1. Mg2NbPd9 (P4/mmm): r²SCAN average partial charge on magnesium by Bader partitioning 1.61 e, average partial charge on niobium by Bader partitioning 1.55 e, average partial charge on palladium by Bader partitioning -0.53 e
2. Zn4S2SeTe (Pm), +1.6% uniaxial strain along [100], other dimensions held: GGA-PBEsol (remark: doubtful) static k value 10.3
3. NiPtCl6 (R-3): HSE (remark: without LO-TO splitting) ω_max(Γ) 351 1/cm
4. perovskite YCrO3: r2SCAN+U and HSE06 static k value 15.9 [measured: static permittivity = 21.7 (polycrystal, impedance spectroscopy)]